DFT results

Ir4Zn (I4/m) / DFT (r2SCAN) / mean interband ε2 from 800 to 2500 nm: 77
SrLa4Al4TiO15 (Cmmm), holes / r2SCAN with spin–orbit coupling / Seebeck coefficient at 900 K (doping 1e+18 per cm³): 839 μV/K / Seebeck coefficient at 900 K (doping 1e+19 per cm³): 641 μV/K / Seebeck coefficient at 900 K (doping 1e+20 per cm³): 443 μV/K / Seebeck coefficient at 900 K (doping 1e+21 per cm³): 248 μV/K
NbCo2B4 (Immm, no. 71) / DFT (r2SCAN) / shear modulus: 210 GPa / Young's modulus: 512 GPa / Poisson ratio: 0.22 / density: 7.19 g/cm³ / hydrostatic bulk modulus: 304 GPa / universal anisotropy index: 0.03
ML WSi2N4/Fe(110) / r2SCAN+rVV10 / unrelaxed work of separation: 0.443 J/m² / spacing: 3.18 Å / work function of the contact: 4.80 eV / change of vacuum level on adding the sheet: -1.01 eV
Ca2InMoO6 (P2_1/c, no. 14) / r2SCAN+U / quadrupole coupling size (In): 142 MHz / highest NQR line (In): 23.4 MHz / field gradient Vzz (Mo): 6.15 ×10²¹ V/m² / field gradient's asymmetry (Mo): 0.31 / quadrupole coupling size (Mo): 3.27 MHz / highest NQR line (Mo): 0.965 MHz
PtSeTe (P2_1/m, no. 11), (010) facet, film 9.8 angstroms in thickness / DFT (r2SCAN) / density of states within about 0.2 eV of the Fermi level: 0.357 states/eV per atom
Ga2Sc3N5 (C2/m) / DFT (r2SCAN) / volume: 10.6 Å³/atom
BaY2Te4 (Pnma, no. 62), I substituting for Te (I_Te), Wyckoff 4c, x = 0.37, y = 0.25, z = 0.53, in the chemical potential limit that most favors the defect / r2SCAN+rVV10 with HSE06 band edges / formation energy with Fermi level at valence band top (charge +1): -0.94 eV / formation energy with Fermi level at valence band top (charge 0): 0.44 eV
Ba2BiNbO6 (C2/m, no. 12), +1.6% uniaxial strain parallel to [001] / GW (G₀W₀@r2SCAN) / theoretical smallest direct gap: 2.946 eV; vs measured: Ba2BiNbO6 (double perovskite, R-3): smallest direct gap = 3.24 eV (film, UV-vis transmission and reflection)
β-silicon nitride, Al substituting for Si (Al_Si) / r2SCAN with HSE06 band edges / zero phonon line (electron capture at charge 0): 4.90 eV / mean phonon energy (electron capture at charge 0): 90 meV / emission peak if radiative (electron capture at charge 0): 4.14 eV
SrMg2TeO6 (R-3, no. 148) / DFT (PBEsol) / volume: 12.7 Å³/atom
Y3Ir3In2Sn (Amm2, no. 38) / DFT (r2SCAN) / plasma frequency: 3.22 eV / rms Fermi velocity: 3.63 ×10⁵ m/s / resistivity times mean free path: 18.8 ×10⁻¹⁶ Ω m² / lowest plasma frequency: 2.37 eV / highest plasma frequency: 4.33 eV / resistivity times mean free path along best axis: 11.2 ×10⁻¹⁶ Ω m²
HfAlC2 (P4/mmm, no. 123), -2.4% uniaxial strain parallel to [001] / DFT (PBEsol) / lowest optical phonon at the zone centre (negative if imaginary): 188.9 cm⁻¹
ordered Sn0.4Ge0.2Si0.4 (C2/m, no. 12), As substituting for Ge (As_Ge), on 1 of 6 sublattice sites / MACE-MPA-0 (machine-learned potential) / substitution energy: -0.17 eV
ordered Sr0.25Ca0.75Mg2 (R3m, no. 160) / DFT (r2SCAN) / unscreened plasma energy of free electrons: 4.64 eV / lowest plasmon: 9.87 eV / plasmonic quality −ε1/ε2 at 633 nm: 2.9 / sunlight absorbed by an opaque piece: 21 % / daylight through a 10 nm film: 53 % / width of hyperbolic range: 0.00 eV
C30H38N4O6S2 (P-1) / r2SCAN+rVV10 / field gradient Vzz (S): -1.28 ×10²¹ V/m² / field gradient's asymmetry (S): 0.77 / quadrupole coupling size (S): 2.15 MHz / highest NQR line (S): 1.18 MHz
Ba4Au3Al (Pmm2, no. 25) / DFT (r2SCAN) / states at the Fermi level per eV per atom of its element (Ba 5d): 0.72 / states at the Fermi level per eV per atom of its element (Au 5d): 0.042 / states at the Fermi level per eV per atom of its element (Al 3p): 0.71
LaHfSn3 (P6_3/mmc, no. 194) / DFT (r2SCAN) / electrons per atom (filled shells, La 5d): 2.0 / band centre from the Fermi level (filled shells, La 5d): -2.58 eV / electrons per atom (filled shells, La 4f): 0.2 / band centre from the Fermi level (filled shells, La 4f): -1.27 eV / electrons per atom (filled shells, Hf 5d): 3.3 / band centre from the Fermi level (filled shells, Hf 5d): -2.20 eV
bilayer CaB2N2H10 / r2SCAN+rVV10 / work of separation: 0.274 J/m² / shear stiffness: 9.36 GPa/nm / gap between the layers' outermost nuclei: 0.908 Å
Fr2RbScCl6 (Fm-3m, no. 225) / r2SCAN+rVV10 / mean Bader basin volume (Fr): 46.3 Å³ / mean Bader basin volume (Rb): 25.1 Å³ / mean Bader basin volume (Sc): 9.4 Å³ / mean Bader basin volume (Cl): 34.9 Å³
BP (P-6m2), -3% uniaxial strain along [1-100] / DFT (LDA) / lowest optical phonon at the zone centre (negative if imaginary): 40.14 cm⁻¹
C3H6Cl4N3O2P3 (Cmc2_1, no. 36) / r2SCAN+rVV10 / energy above hull: 179 meV/atom / cohesive energy: 4.10 eV/atom / density: 1.95 g/cm³
CaAlTaO5 (C2/c, no. 15), holes in the valence band / r2SCAN with spin–orbit coupling / highest power factor over relaxation time (300 K): 12 ×10¹⁰ W/(m K² s) / highest power factor over relaxation time (600 K): 22 ×10¹⁰ W/(m K² s) / highest power factor over relaxation time (900 K): 27 ×10¹⁰ W/(m K² s)
tetragonal strontium stannate / DFT (r2SCAN) / elongation of the equilibrium shape: 1.054 / flatness of the equilibrium shape: 1 / mean surface energy of the equilibrium shape: 1.40 J/m² / formation energy of a 5 nm particle: -2.330 eV per atom / sphericity of the equilibrium shape: 0.95